DFT results

| Compound | Space group | Case | Functional | Remark | Result | experiment |
|---|---|---|---|---|---|---|
| Mn₂Rh₃Ir₃ | No. 47 | - | r2SCAN | - | magnetic moment per atom 0.00 μ_B/atom | - |
| alpha-Sr₂Cu(BO₃)₂ | - | - | r2SCAN | - | magnetic moment per atom 0.09 μ_B/atom | - |
| P1̄ Mg₂V₂O₇(001)/F4̄3m CdSe(110) heterointerface | - | - | r2SCAN+rVV10 with HSE06 band edges | - | valence band offset of Mg₂V₂O₇ with respect to CdSe -2.63 eV; conduction band offset of Mg₂V₂O₇ with respect to CdSe 0.202 eV | - |
| Cu₄Au₃Zn | No. 71 | - | r2SCAN | - | copper 3d occupation number per atom 9.8; copper 3d band centre (filled states only, Fermi level at zero) -2.67 eV; gold 5d occupation number per atom 9.8; gold 5d band centre (filled states only, Fermi level at zero) -5.08 eV; zinc 3d occupation number per atom 10; zinc 3d band centre (filled states only, Fermi level at zero) -7.82 eV | - |
| Cu₃GeO₂(PO₄)₂ | No. 11 | - | r2SCAN | - | F_vib(50 K) 84 meV/atom; F_vib(100 K) 83 meV/atom; F_vib(200 K) 74 meV/atom; F_vib(298 K) 59 meV/atom; F_vib(600 K) -20 meV/atom; F_vib(1000 K) -178 meV/atom | - |
| LaCuF₆ | No. 148 | - | r2SCAN shifted to the HSE06 gap | - | direct absorption edge (α = 1 μm⁻¹) 4.28 eV; theoretical excess of the optical onset over the energy gap 0.01 eV; direct absorption edge (α = 10 μm⁻¹) 4.35 eV; coefficient of direct absorption for 589 nm light 0.00 per μm; ideal PCE at 0.5 μm absorber thickness (direct transitions only) 0.0 % | - |
| AgCuAl₂O₄ | No. 187 | - | r2SCAN | - | m* of holes parallel to the (001) plane 2.3 m0 | - |
| BPH | No. 8 | Si-on-P substitution | the study of a defect (r2SCAN+rVV10, against HSE06's band edges) | - | defect formation energy at mid-gap under the most favorable growth conditions 0.75 eV | - |
| YRh₂Al₂ | No. 139 | lattice parameters set to YCo₂Al₂ values | PBEsol+DMFT | - | maximum long-time d-shell magnetic moment in the paramagnetic phase 0.045 Bohr magnetons; largest instantaneous d-shell magnetic moment 1.095 Bohr magnetons; quasiparticle mass enhancement factor m*/mb 1.031 | - |
| R3̄ CrGeTe₃(0001) on top of P3̄m1 SrZn₂P₂(0001) | - | - | r2SCAN+rVV10 | - | work of separation 0.555 J/m^2; d_min (film–substrate) 2.83 angstrom; interface dipole Δ -0.0279 eV | - |
| Cs2LiP | Cmcm | - | r2SCAN+rVV10 | - | Li quadrupolar coupling magnitude 0.481 MHz; highest Li NQR frequency 0.241 MHz; Vzz(P) -1.08 ×10²¹ V/m²; EFG asymmetry parameter η at the P site 0.47 | - |
| Sr₅Cr₂N₇ | No. 2 | - | r2SCAN | - | chromium 3d occupation number per atom 4.3; centroid of the occupied Cr 3d PDOS (E_VBM = 0) -3.80 eV; nitrogen 2p occupation number per atom 4.3; centroid of the occupied N 2p PDOS (E_VBM = 0) -2.78 eV | - |
| thallium lead triiodide (TlPbI₃) | No. 63 | - | r2SCAN | - | volume per atom 42.2 Å³ per atom | volume 40.81 Å³/atom (diffraction) |
| amorphous Co62B29C9 | - | - | r2SCAN | a learned potential made the glass | vibrational specific heat (harmonic, T = 500 K) 0.560 J/g·K; vibrational specific heat (harmonic, T = 600 K) 0.576 J/g·K | - |
| Ca2LaZn2Ga2 | R-3m | - | r2SCAN | - | ε2 at 3 eV excluding the intraband (Drude) term 7.2; ε2 at 5 eV excluding the intraband (Drude) term 7.3 | - |
| MgZn3S4 | I-42m | interstitial H | r2SCAN with HSE06 band edges | - | ε(-/+) − Ev 2.25 eV; Ec − ε(-/+) 1.37 eV | - |
| P6₃/mmc Ti(0001) on top of I4₁md NbAs(001) | - | - | r2SCAN+rVV10 | - | d_min (film–substrate) 2.57 angstrom | - |
| Ba2MnPt3Sn4 | P-4m2 | - | r2SCAN | - | d ln μ/d ln V of the magnetic moment μ 0.35; bulk modulus −V(∂P/∂V) 79.8 GPa | - |
| SrAg₃Ga | No. 107 | - | r2SCAN | - | shortest Ag–Ga distance 2.56 angstrom; shortest Sr–Ag distance 3.43 angstrom | - |
| AuAsSe | No. 29 | - | r2SCAN+SOC | The undoped crystal's own electrons and holes change the coefficient by 10 μV/K or more up to 10¹⁹ per cm³ at 600 K and up to 10¹⁹ at 900 K, and the second set's often at heavier doping and lower temperature too. Those values, of which some even have their sign reversed, hang on the gap, and on giving electrons and holes the same relaxation time. r2SCAN usually makes a gap too narrow. HSE06 gives these bands a gap of 0.71 eV | σ/τ (undoped, 300 K) 0.00054 ×10¹⁸ per Ω m s; σ/τ (undoped, 600 K) 0.11 ×10¹⁸ per Ω m s; σ/τ (undoped, 900 K) 0.83 ×10¹⁸ per Ω m s | - |
| Ta3Mo5 | Cmmm | - | r2SCAN | - | e-ph coupling constant 0.236; mean free path le of conduction electrons at 300 K 18.32 nm | - |
| Cu₂HfTe₂S | No. 12 | Hf on the Cu site, Wyckoff position 4i (0.05, 0, 0.14) | r2SCAN with HSE06 band edges | further charges may be stable | unpaired-electron count n_unp at a net charge of +2 1 | - |
| CaYB₂O₆ | No. 148 | C-on-B substitution, 1 of 8 replaced | r2SCAN | - | near-Fermi-level density of states (DOS, window half-width ≈ 0.4 eV) 0.458 states/eV per atom | - |
| LiZrSbS₄ | No. 74 | - | r2SCAN+SOC | - | r²SCAN bandgap including SOC 0.59 eV | - |
| LiBaPuTe₃ | No. 63 | - | r2SCAN+rVV10 | - | hull distance 0.0 meV/atom; cohesive energy of the solid 4.12 eV atom⁻¹; crystallographic density Dx 6.46 g cm⁻³; energy of formation including the spin-orbit interaction -1.590 eV atom⁻¹ | - |
| Hg₃Se₂S | No. 36 | - | r2SCAN+rVV10 | - | percent change in lattice parameter a per 1% change in volume 0.33; percent change in lattice parameter b per 1% change in volume 0.36; relative change in cell parameter c (%) for a relative volume change of 1% 0.30 | - |
| Rh₃PdPt₄ | No. 139 | - | r2SCAN | - | shortest Rh–Pt distance 2.74 angstrom; shortest Rh–Pd distance 2.75 angstrom | - |
| HgSn(BO₃)₂ | No. 148 | - | r2SCANh, of the electrons alone, at long wavelengths | - | linear birefringence 0.109; n 1.891 | - |
| Y2Ag2Ga3 | Cmcm | - | r2SCAN | - | ε2 at 3 eV excluding the intraband (Drude) term 11; ε2 at 5 eV excluding the intraband (Drude) term 9.1 | - |
| BaCu₂GaGe | No. 129 | - | r2SCAN | - | Bader volume averaged over Ba sites 24.7 Å^3; Bader volume averaged over Cu sites 17.0 Å^3; Bader volume averaged over Ga sites 19.4 Å^3; Bader volume averaged over Ge sites 22.4 Å^3 | - |
| HfNi₂Zn₃ | No. 191 | - | r2SCAN | - | ε2 at 3 eV excluding the intraband (Drude) term 14; ε2 at 5 eV excluding the intraband (Drude) term 6.8 | - |
| SrAg₂GeS₄ | No. 23 | n-type conduction | HSE06+SOC | - | Seebeck coefficient at 900 K and a carrier concentration of 1e+18 cm⁻³ -497 uV/K; Seebeck coefficient at 900 K and a carrier concentration of 1e+19 cm⁻³ -304 uV/K; Seebeck coefficient at 900 K and a carrier concentration of 1e+20 cm⁻³ -152 uV/K | - |